## AgBiW2O8 (I-4)
DFT-r2SCAN results
remark: signs depend on the cell's orientation
Pockels coefficient r51: 3.54 pm/V
Pockels coefficient r41: -3.24 pm/V
Pockels coefficient r13: 0.74 pm/V
Pockels coefficient r63: -0.45 pm/V

## CaMn2(P2O7)2 (P1)
r²SCAN+U and HSE06 results
remark: signs depend on the cell's orientation
piezoelectric matrix element e21 (stress-charge form): -0.31 C/m²
piezoelectric matrix element e22 (stress-charge form): -0.30 C/m²
piezoelectric matrix element e23 (stress-charge form): -0.27 C/m²
piezoelectric matrix element e24 (stress-charge form): -0.35 C/m²
piezoelectric matrix element e25 (stress-charge form): 0.19 C/m²
piezoelectric matrix element e26 (stress-charge form): 0.19 C/m²

## Ge1 Sn1 Te3 (P-31m)
r²SCAN+rVV10 results
worst-axis resistivity scaling figure of merit ρ0 × λ: 39.8 ×10⁻¹⁶ Ω m²

## Ir1 Ru5 Ti6 (Immm)
DFT-r2SCAN results
number of 3d electrons per titanium atom in filled states: 2.8
occupied Ti 3d band center relative to the Fermi level: -3.06 eV
number of 4d electrons per ruthenium atom in filled states: 7.4
occupied Ru 4d band center relative to the Fermi level: -3.31 eV
number of 5d electrons per iridium atom in filled states: 7.9
occupied Ir 5d band center relative to the Fermi level: -4.17 eV

## Ca1 Mg3 Se4 (Cm), -3.6% uniaxial strain along [010]
DFT-HSE06 results
theoretical band gap Eg: 3.44 eV

## Au2 Pd5 Sc1 (Pbam)
DFT-r2SCAN results
unscreened plasma frequency: 3.90 eV
root-mean-square Fermi velocity: 5.94 ×10⁵ m/s
product of electrical resistivity ρ and carrier mean free path λ: 20.5 ×10⁻¹⁶ Ω m²
smallest principal plasma frequency: 3.05 eV
largest principal plasma frequency: 4.54 eV
product of bulk resistivity and mean free path (ρ0λ) along the optimal axis: 15.8 ×10⁻¹⁶ Ω m²

## Ba2 Hf1 O2 S2 (I4/mmm)
DFT-r2SCAN results
mean Ba on-site force constant: 104 N/m
mean Hf on-site force constant: 233 N/m
mean O on-site force constant: 120 N/m
mean S on-site force constant: 111 N/m

## Ag2 Ca1 Ga2 Mg1 (P-3m1)
DFT-r2SCAN results
interband part of Im ε(ω) at a photon energy of 0.5 eV: 46
interband part of Im ε(ω) at a photon energy of 0.75 eV: 37
interband part of Im ε(ω) at a photon energy of 1 eV: 28
interband part of Im ε(ω) at a photon energy of 1.25 eV: 19
interband part of Im ε(ω) at a photon energy of 1.5 eV: 22
interband part of Im ε(ω) at a photon energy of 2 eV: 11

## Al1 B2 P2 Sb1 (P3m1)
PBEsol+D3 results
theoretical direct band gap: 0.626 eV

## Ce2STeH2 (P-3m1)
DFT-PBEsol results
remark: doubtful
DOS within ~0.2 eV of EF: 2.539 states/eV per atom

## marcasite-type RuP2 (Pnnm)
r²SCAN+rVV10 results
ΔHf: -0.70 eV atom⁻¹

## Cu2 Hf2 O5 (P-1)
DFT-r2SCAN results
ρ: 7.17 g cm⁻³
decomposition energy (negative if stable): 168 meV/atom
cohesion energy: 6.40 eV atom⁻¹

## Ca8 Pd1 Pt2 (Cm)
DFT-r2SCAN results
DOS at the Fermi level: 0.43 per eV per atom

## Dy2O3 (Ia-3), interstitial Ru
DD-RSH-CAM results
remark: further charges may be stable; 4f levels left out
(4+/3+) transition level above the valence band: 1.52 eV
(4+/3+) transition level below the conduction band: 5.39 eV
(3+/2+) triple donor level above the valence band: 2.50 eV
(3+/2+) triple donor level below the conduction band: 4.41 eV
(2+/+) double donor level above the valence band: 4.62 eV
(2+/+) double donor level below the conduction band: 2.29 eV

## Al3 Co1 Ni2 (P4/mmm)
DFT-PBEsol results
frequency of the lowest Γ-point optical mode (negative values denote imaginary frequencies): 150.3 cm^-1

## Hf5 Rh1 (C2/m), on the lattice of Ta5Rh
DFT-PBEsol results
DOS within ~0.2 eV of EF: 1.142 states/eV per atom

## cubic perovskite RbNiF3, (210) slab, top layer half a layer of RbF, then NiF2
r²SCAN+U results
γ_surf: 0.77 J m-2

## orthorhombic SnS (Pnma), +1.5% biaxial strain in the (001) plane
DFT-r2SCAN results
frequency of the lowest Γ-point optical mode (negative values denote imaginary frequencies): 35.77 cm^-1

## ordered Si0.5Ge0.5 (Imm2)
DFT (LDA) results
theoretical maximum bandgap in the neighbourhood of the Fermi energy: 0.373 eV
theoretical energy gap between occupied and unoccupied states: 0.373 eV
experiment: Si0.5Ge0.5 (alloy, amorphous): optical gap 1.43 eV (film, hydrogenated a-Si,Ge:H, about 50 at.% Ge, magnetron sputtered, Tauc plot)

## La5 Mg6 Y1 (Cmmm)
DFT-r2SCAN results
remark: metallic, and in good metals electrons carry most of the heat
bulk-to-shear modulus ratio: 1.70
vl: 3.88 km/s
transverse sound velocity: 2.23 km/s
mean sound velocity vm: 2.48 km/s
Debye temperature TD: 235 K
κL,min: 0.47 W/(m·K)

## Ba2 Cu2 Hf1 S5 (C2/m), holes
r²SCAN + SOC results
remark: The undoped crystal's own electrons and holes change the coefficient by 10 μV/K or more up to 10¹⁹ per cm³ at 600 K and up to 10²⁰ at 900 K, and the second set's often at heavier doping and lower temperature too. Those values, of which some even have their sign reversed, hang on the gap, and on giving electrons and holes the same relaxation time. r2SCAN usually makes a gap too narrow. HSE06 gives these bands a gap of 1.07 eV
maximum PF/τ at 300 K with a Seebeck coefficient of at least 100 μV/K in magnitude: 3.9 ×10¹⁰ W/(m K² s)

## K3B3O4(OH)4·2H2O (Cmc21)
DFT-r2SCAN results
Froehlich coupling parameter of the electron polaron: 3.97
conduction-band polaron binding energy: 209 meV
electron polaron mass: 1.5 m_0
Fröhlich α (holes): 19.5
average LO phonon energy: 50 meV

## Nd2AuZnSi2 (P-6m2), at 6 GPa
PET-OMat-S (machine-learned potential) results
volume: 20.5 Å^3/atom

## Ge1 Mn1 Ni1 Ru1 (F-43m)
DFT-r2SCAN results
Re(ε) at 633 nm: 9.1
optical dielectric constant (imaginary part, 633 nm): 21

## Hf1 N4 Nb1 Zr2 (R3m)
MACE-MPA-0 (machine-learned potential) results
remark: without LO-TO splitting
highest-frequency Γ mode without LO–TO splitting: 483 cm^-1

## In3 Se3 Te1 (R-3)
DFT-HSE06 results
theoretical band gap Eg: 0.00 eV

## AmO2(H2AsO4)2·H2O (C2/c)
r²SCAN+rVV10 results
site-projected magnetic moment of Am: 2.55 μB

## Al1 Cu1 Zn4 (Fmmm)
DFT-r2SCAN results
number of 3d electrons per copper atom in filled states: 9.8
occupied Cu 3d band center relative to the Fermi level: -4.08 eV
number of 3d electrons per zinc atom in filled states: 10
occupied Zn 3d band center relative to the Fermi level: -7.74 eV
number of 3p electrons per aluminum atom in filled states: 3.4
occupied Al 3p band center relative to the Fermi level: -3.73 eV

## orthorhombic K3SbS4
r²SCAN+rVV10 results
lattice constant a: 10.585 Å
b-axis lattice constant: 11.229 Å
c: 7.640 Å
experiment: a = 10.731, b = 11.279, c = 7.709 Å (powder, 295 K, synchrotron X-ray diffraction, on the paper's own axes)

## La2MgO4 (I4/mmm), holes
r²SCAN + SOC results
S at carrier concentration 1e+18 cm⁻³ and T = 900 K: 825 uV/K
S at carrier concentration 1e+19 cm⁻³ and T = 900 K: 626 uV/K
S at carrier concentration 1e+20 cm⁻³ and T = 900 K: 429 uV/K
S at carrier concentration 1e+21 cm⁻³ and T = 900 K: 240 uV/K

## Ba2BiCmO6 (P21/c)
DFT-r2SCAN results
rms displacement at 298 K (Cm, a): 0.066 Å
rms displacement at 298 K (Cm, b): 0.067 Å
root-mean-square displacement of Cm atoms along the c axis at 298 K: 0.067 Å
root mean square displacement (RMSD) of O along the crystallographic a axis at 298 K: 0.110 Å
√⟨u_b²⟩ of O at 298 K: 0.123 Å
r.m.s. amplitude of thermal vibration of O along the c-axis at T = 298 K: 0.110 Å

## Co3 Ga1 Pb2 (P6/mmm), (0001) slab
RPBE results
RPBE adsorption energy of H: -0.48 eV
energy of adsorption of CO (GGA-RPBE): -1.53 eV
RPBE adsorption energy difference ΔE_H − ΔE_CO: 1.05 eV